First-principles data

With r²SCAN, we obtain for NiCu<sub>6</sub>Zn<sub>8</sub> (space group P-3m1, no. 164) a mean atomic volume of 12.4 Å³ per atom.
Calculations on H-phase Ti<sub>2</sub>CS with BLYP yield a mean atomic volume of 13.1 Å³ per atom. Experiment gives Ti2CS (P63/mmc) a volume of 12.49 Å³/atom (diffraction).
Calculations on CaCe<sub>2</sub>Te<sub>4</sub> (space group I-42d, no. 122) with r2SCAN+rVV10 yield a mean atomic volume of 31.4 Å³ per atom.
With r²SCAN, we obtain for VCo<sub>2</sub>B<sub>4</sub> (space group Immm, no. 71) a mean atomic volume of 7.7 Å³ per atom.
Calculations on MgHgZn<sub>2</sub>Se<sub>3</sub>S (space group Cm, no. 8) with r2SCANh+SOC yield a mean atomic volume of 24.2 Å³ per atom.
Calculations on KBa<sub>2</sub>SbO (space group P4/mmm, no. 123) with BLYP+D3 yield a mean atomic volume of 31.9 Å³ per atom.
Calculations on CrZr3S6 (space group R-3) with r²SCAN yield a mean atomic volume of 20.5 Å³ per atom.
With r2SCAN+D3(BJ), we obtain for 1T-tantalum(IV) sulfide a mean atomic volume of 19.3 Å³ per atom. When TaS2 (Fmm2) is measured, the volume is 35.06 Å³/atom (diffraction).
Calculations on In<sub>2</sub>CoNiBi<sub>2</sub> (space group R3m, no. 160) with r²SCAN yield a mean atomic volume of 21.3 Å³ per atom.
With r²SCAN, we obtain for Mg3IrCu2In3 (space group P-62m) a mean atomic volume of 17.9 Å³ per atom.
Calculations on Mg<sub>2</sub>Mo<sub>4</sub>NiRh<sub>5</sub> (space group I4/mmm, no. 139) (ε<sub>biax</sub> = -2% in the (001) plane) with r²SCAN yield a mean atomic volume of 14.1 Å³ per atom.
With r²SCAN, we obtain for Mn<sub>5</sub>Rh (space group P-62m, no. 189) a mean atomic volume of 11.0 Å³ per atom.
With HSE, we obtain for Cd<sub>6</sub>S<sub>2</sub>SeTe<sub>3</sub> (space group P3m1, no. 156) a mean atomic volume of 30.8 Å³ per atom.
With PET-OMat-S+D3(BJ) (machine-learned potential), we obtain for ruthenium(VIII) oxide (space group C2/c, no. 15) a mean atomic volume of 15.7 Å³ per atom.
Calculations on ScMgZr<sub>2</sub> (space group Pmm2, no. 25) with r²SCAN yield a mean atomic volume of 23.4 Å³ per atom.
Calculations on Co<sub>4</sub>Si (space group I4/m, no. 87) (AFM, alternating (001) planes) with r²SCAN yield a mean atomic volume of 10.1 Å³ per atom.
With r2SCAN+rVV10, we obtain for zirconium oxynitrate (space group Pc, no. 7) a mean atomic volume of 14.1 Å³ per atom.
With GGA-PBEsol, we obtain for AlNi<sub>3</sub>Pt<sub>4</sub> (space group I4/mmm, no. 139) a mean atomic volume of 13.1 Å³ per atom.
With rVV10, we obtain for AlSnTe<sub>3</sub> (space group P-31m, no. 162) a mean atomic volume of 33.3 Å³ per atom.
With PET-OMAD-S (machine-learned potential), we obtain for Ti6NiAl (space group Pm-3) (-1% biaxial strain in the (001) plane) a mean atomic volume of 15.0 Å³ per atom.
With r²SCAN, we obtain for NiPd<sub>3</sub>Pt<sub>4</sub> (space group C2/m, no. 12) a mean atomic volume of 14.7 Å³ per atom.
With r²SCAN, we obtain for SnHf<sub>2</sub>SiO<sub>8</sub> (space group P2/m, no. 10) a mean atomic volume of 11.3 Å³ per atom.
With MS-B86bl, we obtain for ordered Sn<sub>0.125</sub>Si<sub>0.875</sub> (space group P3m1, no. 156) (ε<sub>biax</sub> = +3.6% in the (0001) plane) a mean atomic volume of 23.3 Å³ per atom.
Calculations on FrNiFeF<sub>6</sub> (space group Imma, no. 74) with r2SCAN+U yield a mean atomic volume of 15.7 Å³ per atom.
With vdW-DF-cx, we obtain for ordered Mg<sub>0.5</sub>Hg<sub>0.5</sub>Te (space group P-4m2, no. 115) a mean atomic volume of 34.4 Å³ per atom.
Calculations on ScTiRu (space group P-62m) with HSE03 yield a mean atomic volume of 17.7 Å³ per atom.
Calculations on ZrAuGe<sub>2</sub> (space group I4/mmm, no. 139) with r²SCAN yield a mean atomic volume of 18.1 Å³ per atom.
Calculations on Sr<sub>3</sub>Pd<sub>2</sub> (space group R-3, no. 148) with r²SCAN yield a mean atomic volume of 31.1 Å³ per atom.
Calculations on ordered Ta<sub>0.75</sub>Nb<sub>0.25</sub>Se<sub>2</sub> (space group Imm2, no. 44) with rev-vdW-DF2 yield a mean atomic volume of 22.2 Å³ per atom.
With r2SCAN+rVV10, we obtain for CoRhZrTe₆ (space group No. 12) a mean atomic volume of 25.9 Å³ per atom.
Calculations on AgAu<sub>4</sub> (space group C2/m, no. 12) with r²SCAN yield a mean atomic volume of 17.5 Å³ per atom.
With rMS-RPBEl, we obtain for GaBN<sub>2</sub> (space group P3m1, no. 156) a mean atomic volume of 8.7 Å³ per atom.